Compound; Symmetry; Case; Method; Remark; Result; experiment
C2F4; P21/c, monoclinic; under 6 GPa; G0W0+BSE; -; "binding energy of the lowest direct exciton 3.771 eV; energy of the lowest bright exciton 7.448 eV; refractive index at 589 nm with excitons 1.516"; -
MgTa2O6; C2/m, monoclinic; -; HSE06+BSE; -; "binding energy of the lowest direct exciton 1.253 eV; energy of the lowest bright exciton 4.858 eV; refractive index at 589 nm with excitons 2.095"; MgTa2O6 (P42/mnm): refractive index = 2.18 (along c, direct focusing in a polarizing microscope)
Sr2ZnO3; Immm, orthorhombic; -; G0W0+BSE; -; "binding energy of the lowest direct exciton 0.493 eV; refractive index at 589 nm with excitons 2.119"; -
Ca3Ga2O6; I4/mmm, tetragonal; under uniaxial strain of +2% in the [100] direction; G0W0+BSE; -; "binding energy of the lowest direct exciton 0.597 eV; energy of the lowest bright exciton 3.315 eV; onset of strong absorption (10 per μm) 3.275 eV; reflectance at 589 nm 11.18 %; refractive index at 589 nm 2.005"; -
Sr2AlNbO6; Fm-3m; -; HSE06+BSE; -; "binding energy of the lowest direct exciton 0.756 eV; refractive index at 589 nm with excitons 2.203"; -
Cs2ZrI3Cl3; Fmm2; -; G0W0+BSE; -; "binding energy of the lowest direct exciton 1.256 eV; energy of the lowest bright exciton 3.124 eV; refractive index at 589 nm with excitons 1.865"; -
LaVO4; I41/a, tetragonal; under 1.5 GPa; HSE06+BSE; doubtful; "binding energy of the lowest direct exciton 1.268 eV; energy of the lowest bright exciton 3.872 eV; refractive index at 589 nm with excitons 2.241"; -
RbGaH4; F-43m, cubic; +1% biaxial strain parallel to (111); HSE06+BSE; -; "binding energy of the lowest direct exciton 1.296 eV; energy of the lowest bright exciton 5.060 eV; refractive index at 589 nm with excitons 1.836"; -
POF; P21, monoclinic; -; G0W0+BSE; -; "binding energy of the lowest direct exciton 1.287 eV; energy of the lowest bright exciton 6.142 eV; refractive index at 589 nm with excitons 1.680"; -
Rb4F3Br; Pmmm, orthorhombic; constrained to the Cs4F3Br lattice; HSE06+BSE; -; "binding energy of the lowest direct exciton 1.564 eV; energy of the lowest bright exciton 3.764 eV; refractive index at 589 nm with excitons 1.579"; -
Y2SeO6; I-42m; -; G0W0+BSE; -; "binding energy of the lowest direct exciton 1.668 eV; refractive index at 589 nm with excitons 1.882"; -
C7H4BrNSe; P21, monoclinic; -; HSE06+BSE; -; "binding energy of the lowest direct exciton 0.810 eV; energy of the lowest bright exciton 2.391 eV"; -